First-principles data

Crystal	Space group	System	expt.	Functional	Volume per atom [Å³ per atom]
In2 Mg5 Sn4	P2/m	-	-	r2SCAN	25.0
Ca1 K2 O6 P2	C2/m	-	-	r2SCAN	14.8
Al2 Se4 Te1	I4/m	-	-	PBEsol	25.1
As3 Co1 Mo2	C2/m	-	-	r2SCAN+rVV10	15.9
Br7 In3 Pa1	Cm	-	-	r2SCAN+rVV10	34.8
Se4 V5	I4/m	-	-	PBEsol	15.4
Br3 Hg2 Te1	P2$_{1}$/c	-	-	r2SCAN+rVV10	30.7
Mg5ZnO6	R32	-1% biaxial strain in the (0001) plane	-	rigid-ion Morse (force field)	11.1
Au6 Li1 V1	Fm$\bar{3}$m	-	-	r2SCAN	16.7
O7 Sb1 Y3	Cmcm	-	-	HSE06	13.1
Ru$_{0.25}$Fe$_{0.75}$Al$_{6}$	Cmcm	random substitutional alloy	-	r2SCAN	14.9
As2 Bi1 Fe1 O8	I$\bar{4}$m2	-	-	r2SCAN+U	12.7
Ca2 Cr2 Cs1 H11	I4/mmm	-	-	r2SCAN	12.6
C12H18O2S	C2	-	-	r2SCAN+rVV10	8.9
ZrV2N	P4/nmm	-	-	r2SCAN+SOC	13.0
Ti3Rh3Si2P	P-6	-	-	r2SCAN+rVV10	14.0
As4 Ba3 Pd4	Pmmm	-	-	r2SCAN	23.6
Ba1 Ga5 Ti3	Pmma	-	-	r2SCAN	19.9
Ag3OsCl2F6	C2/m	-	-	r2SCAN	17.8
Al2 As3 In4 N1 Sb2	Pm	-	-	HSE06	26.0
Ag2 In4 Mg5	Pbam	-	-	r2SCAN	21.2
Pt	R$\bar{3}$m	-	Pt (Fm-3m): volume = 15.09 Å³/atom (diffraction)	AM05	15.0
Ir1 Pt4 Rh7	P$\bar{3}$m1	-	-	r2SCAN	14.3
AgAsSeS	R3m	-	-	r2SCAN	20.2
ZnAlAsSe	R3m	-	-	HSE06	23.0
Ag1 Ga2 W1	P4/mmm	-	-	LDA	15.0
Mo1 N4 Ti1 Zn2	P6$_{3}$mc	-	-	r2SCAN	10.5
Co4 Mg1 Y1	F$\bar{4}$3m	-	-	PBEsol	13.8
Pd5 Sn1 Te1	P4/mmm	-	-	r2SCAN	17.7
Ba3Se2S	Immm	-	-	r2SCAN+rVV10	34.9
Ca1 F4 Sr1	I4$_{1}$/amd	-	-	PBEsol	14.6
K2 Li1 Na1 Te4 Zn2	C222	-	-	PET-OMAD-S (machine-learned potential)	29.0